First-principles data

When rhombohedral AuCo3Ca2 (R-3m, rhombohedral) (+2% biaxial strain in the (10-10) plane) is calculated with DFT-PBEsol (remark: without LO-TO splitting), the highest zone-center phonon is 242 cm⁻¹.
We ran r2SCAN+rVV10 on monoclinic C6H16I4N2Pb (P21/c, monoclinic) and found that its field gradient Vzz (N) is 1.67 ×10²¹ V/m², its field gradient's asymmetry (N) is 0.30, its quadrupole coupling size (N) is 0.825 MHz, its highest NQR line (N) is 0.680 MHz, its field gradient Vzz (Pb) is -12.5 ×10²¹ V/m² and its field gradient's asymmetry (Pb) is 0.28.
When tetragonal Sr2TeF2 (I4/mmm, tetragonal) (at 600 K) is calculated with DFT-r2SCAN, the frequency below which heat is carried in 100 nm grains (50%) is 69 cm-1 and the frequency below which heat is carried in 100 nm grains (90%) is 232 cm-1.
We ran DFT-r2SCAN on monoclinic Sn2Hf3S8 (C2/m, monoclinic) and found that its elastic constant (C44) is 29.4 GPa, its elastic constant (C55) is 21.2 GPa, its elastic constant (C66) is 10.1 GPa, its elastic constant (C15) is -3.7 GPa, its elastic constant (C25) is -4.9 GPa and its elastic constant (C35) is -13.5 GPa.
When monoclinic Sn3O4 (P21/c, monoclinic) is calculated with r2SCAN+rVV10 and r2SCAN, the strongest infrared line is 454 cm-1, the strongest infrared line's intensity is 1920 km/mol, the total infrared intensity is 6017 km/mol and the highest polar longitudinal frequency is 684 cm-1.
We ran DFT-r2SCAN on tetragonal Cu5Ag2 (I4/mmm, tetragonal) and found that its volume is 13.1 Å³ per atom.
We ran DFT-PBEsol on hexagonal Zn3PdY3Si2 (P-62m, hexagonal) and found that its elastic constant C33 is 147.3 GPa, its elastic constant C44 is 83.09 GPa, its Poisson's ratio (Hill average) is 0.278, its longitudinal speed of sound in a polycrystal is 5.088 km/s, its transverse speed of sound in a polycrystal is 2.821 km/s and its elastic Debye temperature is 353.2 K.
When simple cubic P is calculated with rVV10, the density of states within about 0.2 eV of the Fermi level is 0.344 states/eV per atom and the mean Fermi velocity is 15.17 10⁵ m/s.
When tetragonal PbCs2Cl4 (I4/mmm, tetragonal) is calculated with r2SCAN+rVV10 shifted to the HSE06 gap, the refractive index at long wavelengths is 1.78, the electronic permittivity is 3.18, the refractive index at 589 nm is 1.85, the birefringence at long wavelengths is 0.039, the birefringence at 589 nm is 0.068 and the Abbe number is 15.
When tetragonal AuRh3Y4 (P4/mmm, tetragonal) is calculated with DFT-r2SCAN, the nearest neighbours (Y–Rh) is 2.95 Å and the nearest neighbours (Y–Au) is 3.10 Å.
We ran r2SCAN+rVV10 on monoclinic AlY6Te5 (C2/m, monoclinic) and found that its elastic constant (C46) is 19.7 GPa.
We ran DFT-r2SCAN on Li2UV2S6 (C2/m) and found that its energy above hull is 0.0 meV/atom, its cohesive energy is 4.75 eV/atom, its density is 4.35 g/cm³ and its formation energy with spin-orbit coupling is -1.513 eV/atom.
When GaAl4As2Sb3 (R3m) is calculated with DFT-PBEsol, the formation energy is -0.21 eV per atom.
When cubic Y2S3 (Ia-3, cubic) is calculated with r2SCAN+rVV10, the gap slope with pressure is -30.7 meV/GPa, the computed gap slope with log volume is 2.15 eV, the computed least direct gap slope with log volume is 2.15 eV and the hydrostatic bulk modulus is 69.9 GPa.
When monoclinic ScBiO4 (P2/c, monoclinic) is calculated with DFT-r2SCAN, the bulk modulus is 151 GPa.
When MnHP2O7 (P21/c) is calculated with r2SCAN+U, the hole mass (at 3° from c) is 20 m_e and the hole mass (along b) is 44 m_e.
We ran r2SCAN+rVV10 on trigonal Sn2CaRb3Cl9 (P-3m1, trigonal) and found that its field gradient Vzz (Ca) is 0.088 ×10²¹ V/m², its field gradient's asymmetry (Ca) is 0.00, its quadrupole coupling size (Ca) is 0.087 MHz, its highest NQR line (Ca) is 0.019 MHz, its field gradient Vzz (Sn) is -0.114 ×10²¹ V/m² and its field gradient's asymmetry (Sn) is 0.00.
We ran r2SCAN+rVV10 on monoclinic SnAgSbSe3 (P21/m, monoclinic) and found that its mean Bader charge (Ag) is 0.24 e, its mean Bader charge (Sn) is 0.93 e, its mean Bader charge (Sb) is 0.99 e and its mean Bader charge (Se) is -0.72 e.
We ran HSE06+SOC on holes in IrSbS (Pca21) and found that its Seebeck coefficient at 600 K (doping 1e+18 per cm³) is 718 μV/K, its Seebeck coefficient at 600 K (doping 1e+19 per cm³) is 520 μV/K, its Seebeck coefficient at 600 K (doping 1e+20 per cm³) is 324 μV/K and its Seebeck coefficient at 600 K (doping 1e+21 per cm³) is 141 μV/K.
We ran r2SCAN+U+rVV10 on Ra2MnBr6 (P21/c) and found that its Neel temperature is 2.2 K, its mean field temperature is 2.9 K, its Curie Weiss temperature is -3.8 K, its magnon bandwidth is 0.35 meV, its fastest magnon speed is 0.27 km/s and its slowest magnon speed is 0.17 km/s.
We ran r2SCAN+rVV10 on monoclinic Ho2(CO3)(OH)4 (P21/c, monoclinic) (remark: 4f levels left out) and found that its energy above hull is 0.0 meV/atom and its density is 5.47 g/cm³.
We ran DFT-r2SCAN on monoclinic NiZrSc3 (C2/m, monoclinic) and found that its field gradient Vzz (Zr) is 3.94 ×10²¹ V/m², its field gradient's asymmetry (Zr) is 0.58, its quadrupole coupling size (Zr) is 16.8 MHz, its highest NQR line (Zr) is 4.75 MHz, its field gradient Vzz (Ni) is -1.83 ×10²¹ V/m² and its field gradient's asymmetry (Ni) is 0.27.
When Ba2CaPt4Sb3 (P-4m2) is calculated with r2SCAN+rVV10, the interband ε2 (3 eV) is 9.7 and the interband ε2 (5 eV) is 6.5.
When Fe6CoSi (P4/mmm) is calculated with DFT-r2SCAN, the magnetisation is 2.17 T and the spin polarisation at Fermi level is -35 %.
We ran r2SCAN+rVV10 on amorphous Al54Ba25Si16Sr5 oxynitride with 12% N (remark: a learned potential made the glass) and found that its electronic dielectric constant is 2.92 and its static dielectric constant is 10.2.
We ran DFT-r2SCAN on ErCdGa (P-62m) and found that its interband ε2 (3 eV) is 18 and its interband ε2 (5 eV) is 6.6.
We ran PBEsol+SOC on Ir5Sn7 (I4mm) and found that its resistivity rise at 300 K is 0.35 % per K, its resistivity at 77 K is 20 μΩ cm, its resistivity of 8nm wire along best of three axes at 300 K is 120 μΩ cm, its current weighted mean free path at 300 K is 3.2 nm, its Drude lifetime at 300 K is 8.4 fs and its electronic thermal conductivity by Wiedemann Franz at 300 K is 7.2 W/(m K).
We ran DFT-r2SCAN on Nb3Co5 (Cmmm) and found that its mean interband ε2 from 800 to 2500 nm is 37.
When cubic Zn4TlLi3F12 (Im-3, cubic) is calculated with DFT-r2SCAN, the volume is 11.2 Å³ per atom.
When Cr replacing Hf in triclinic ordered Hf0.75Ti0.25O2 (P-1, triclinic) (site 2i at 0.22 0.79 0.77) is calculated with DFT-HSE06, the zero phonon line (electron capture at charge 0) is 2.97 eV, the relaxation energy (electron capture at charge 0) is 1.21 eV, the mean phonon energy (electron capture at charge 0) is 79 meV, the lower bound on the Huang Rhys factor (electron capture at charge 0) is 15.2, the classical barrier to nonradiative capture (electron capture at charge 0) is 0.65 eV and the emission peak if radiative (electron capture at charge 0) is 1.77 eV.
We ran DFT-r2SCAN on MnN (P-1) and found that its bulk modulus is 104 GPa. Experiment gives MnN (I4/mmm) a bulk modulus of 173 GPa (powder, X-ray diffraction in a diamond anvil cell).
We ran r2SCAN with HSE06 band edges on Cr replacing Zn in stannite-type InZn2CuSe4 and found that its transition level above valence band (+2/+1) is 0.04 eV, its transition level below conduction band (+2/+1) is 1.39 eV, its transition level above valence band (+1/0) is 0.58 eV and its transition level below conduction band (+1/0) is 0.85 eV.